Compound	Space group	Method	Volume [Å³/atom]	measured
V3S	P4_2/nbc	r²SCAN	12.4	V3S (I-42m): volume 12.86 Å³/atom (diffraction)